At the r2SCAN level, Sr3ZnIn in Cmcm, No. 63 shows an electron phonon coupling lambda of 0.33, a three lowest branches share of lambda of 26 %, a superconducting temperature of 0.00 K, a superconducting temperature anisotropic of 0.00 K, a Sommerfeld coefficient with phonon enhancement of 9.9 mJ/(K² mol of formula units) and a states of both spins at Fermi level of 0.63 per eV per atom. According to BEEF-vdW, B2 RuAl in Pm-3m has a lattice constant a of 3.010 Å. In the lab, it shows a = 2.992 Å (diffraction). According to r2SCAN+U shifted to the HSE06 gap, Ca3V10O25 in P1, No. 1 has a refractive index at long wavelengths of 2.34, an electronic permittivity of 5.49, a refractive index at 589 nm of 2.80, a birefringence at long wavelengths of 0.274, a birefringence at 589 nm of 1.602 and an onset of direct absorption at 1 per μm of 1.72 eV. According to r2SCAN+U+rVV10, Na3Tl3CrBr8 in C2/m has an electron mass (along b) of 2.1 m_e, an electron mass (along c) of 2.2 m_e and an electron mass (normal to the bc plane) of 44 m_e. At the r2SCAN level, MgNiIr5CdB2 in Cmmm, No. 65 shows a shear modulus of 95 GPa and a Young's modulus of 252 GPa. At the r2SCAN level, AlAm3S6 in Cmc21, No. 36 shows a mean Bader charge (Al) of 2.35 e, a mean Bader charge (Am) of 1.80 e and a mean Bader charge (S) of -1.29 e. At the r2SCAN level, YAlO3 in P3m1, No. 156 shows a mean electron mass of 0.41 m_e. According to HSE12, CdGaAlSSe3 in P1 (+1% biaxial strain in the (001) plane) has a calculated smallest direct gap of 3.233 eV, an energy relative to the unstrained cell of 0.695 meV/atom and a mean in-plane stress, positive in tension of 0.430 GPa. At the r2SCAN level, AgCrIO6 in P-31c, No. 163 shows a site moments (Ag) of -0.25 μB and a site moments (Cr) of 1.99 μB. At the HSE06 level, RbRa4F10 in I4/mmm, No. 139 shows a sizes of the largest moments within atomic spheres (F) of 0.20 μB. According to r2SCAN+U, Ca2CrNbO6 in I4/m, No. 87 has an electron mass (in the ab plane) of 0.48 m_e. According to r2SCAN, LuY3Ag2 in P4/mmm, No. 123 has a resistivity from phonons at 300 K (in the basal plane) of 33.11 μΩ cm, a resistivity from phonons at 300 K (along c) of 138.5 μΩ cm, an electron-phonon coupling constant λ of 0.449 and an electrons' mean free path at 300 K of 3.651 nm. According to PBEsol, a Sn dopant on an Ir site in Ca4IrO6 in R-3c, No. 167 (1 in 4) has a net spin moment of the cell of 3 μB and a largest spin moment on one atom of 0.526 μB. According to r2SCAN, Sr2CaAg4Zn3 in P-4m2, No. 115 has a mean Bader basin volume (Sr) of 20.9 Å³, a mean Bader basin volume (Ca) of 15.1 Å³, a mean Bader basin volume (Ag) of 28.5 Å³ and a mean Bader basin volume (Zn) of 22.2 Å³. According to r2SCAN+rVV10, (As4SeS2)(As4S3)2 in P-1, No. 2 has a net moment of 0.00 μB/atom. At the HSE06+D3 level, Y2Se3 in R-3m, No. 166 shows a calculated band gap of 2.61 eV. At the r2SCAN+rVV10 level, EuCdBi2 in I4/mmm, No. 139 shows an electrons per atom (filled shells, Eu 5d) of 1.8, an electrons per atom (filled shells, Eu 4f) of 6.9, a band centre from the Fermi level (filled shells, Eu 4f) of -0.35 eV, an electrons per atom (filled shells, Cd 4d) of 10, a band centre from the Fermi level (filled shells, Cd 4d) of -9.52 eV and an electrons per atom (filled shells, Bi 6s) of 1.7. At the r2SCAN level, a Hf dopant on a W site in scheelite-type BaWO4 in I41/a, No. 88 (1 in 8) shows a lattice constant a of 5.673 Å, a lattice constant c of 12.63 Å, a mean distance from the doped site to its 4 nearest neighbours of 1.955 Å and a change in volume per atom of 0.619 %. According to r2SCAN+U, Ba2Pb2CuFeO6 in Pnc2 has a volume of 16.9 Å³/atom. According to r2SCAN, GaAl2Sb3 in C2221, No. 20 has a lowest optical phonon at the zone centre (negative if imaginary) of 59.55 cm⁻¹, a mean lattice thermal conductivity at 300 K of 39.02 W/(m K) and a mean lattice thermal conductivity at 300 K with a single isotope of each element of 39.80 W/(m K). At the r2SCAN level, Sr2GaSi in P21/m shows a colour CIELAB (L*) of 71, a colour CIELAB (a*) of 5, a colour CIELAB (b*) of -1 and a colour CIELAB (C*) of 5. At the r2SCAN level, the Ca2Pt6B(110) surface in Fm-3m, No. 225 (outermost layer 2 Pt, subsurface Ca2Pt2B) shows an outer atoms move out from slab middle (Pt) of -0.26 Å. At the HSE06 level, CaPbAc2O6 in P21/c shows a calculated least direct gap of 4.26 eV, a calculated band gap with spin-orbit coupling of 3.79 eV and a calculated least direct gap with spin-orbit coupling of 4.18 eV. At the HSE06 + spin-orbit coupling level, electron transport in CaMgP2O7 in P-1, No. 2 shows a Seebeck coefficient at 300 K (doping 1e+18 per cm³) of -403 μV/K, a Seebeck coefficient at 300 K (doping 1e+19 per cm³) of -212 μV/K and a Seebeck coefficient at 300 K (doping 1e+20 per cm³) of -68 μV/K. According to r2SCAN, BaYGe4N7 in P63mc has a highest polar longitudinal frequency of 861 cm-1. At the r2SCAN level, NaNd(SeO4)2 in I-4m2, No. 119 shows an electron density of states mass of 0.55 m_e, an effective density of conduction states at 300 K of 1e+19 per cm³, a distance to the next conduction band of 1.40 eV, a hole mass of 4.7 m_e, a hole density of states mass of 6.1 m_e and an effective density of valence states at 300 K of 3.8e+20 per cm³. At the r2SCAN level, ordered Ba0.5Sr0.5V2N4 in P-31m, No. 162 shows a volume of 14.8 Å³/atom. At the r2SCAN level, ZrTiZn6 in P-6m2 shows a shear modulus of 35.7 GPa, a Young's modulus of 96.8 GPa, a Poisson ratio of 0.36, a density of 7.22 g/cm³, a hydrostatic bulk modulus of 112 GPa and a universal anisotropy index of 1.3. According to PBEsol+DMFT, Ca2MnO3 in Immm, No. 71 (+2.4% uniaxial strain along [010]) has a largest lasting moment of a d shell in the paramagnet of 4.864 μB and a largest instantaneous moment of a d shell of 4.877 μB. According to r2SCAN+rVV10, glassy Sc0.37Hf0.35Zr0.28O1.51N0.21 (remark: a learned potential made the glass) has a mean Born charge (Hf) of 4.93 e, a mean Born charge (N) of -3.19 e, a mean Born charge (O) of -2.60 e, a mean Born charge (Sc) of 3.85 e and a mean Born charge (Zr) of 5.04 e. At the r2SCAN+rVV10 with HSE06 band edges level, a Se-on-S antisite in ordered Sb2Se0.75S2.25 in P-1, No. 2 (site 2i at 0.06 0.06 0.38, in the growth that favours it most) shows a formation energy with Fermi level at valence band top (charge +2) of -0.17 eV, a formation energy with Fermi level at valence band top (charge 0) of 0.01 eV, a formation energy with Fermi level at valence band top (charge -1) of 2.02 eV and a formation energy with Fermi level at valence band top (charge -2) of 2.95 eV. At the PBEsol level, TiSiO4 in C2221 (remark: without LO-TO splitting) shows a top optical phonon of 1137 cm-1.